Task: give the experimental result for LiMoPO6 (P21/c, Z = 4, 293 K, diffraction).
Answer: volume of the unit cell 448.8 Å³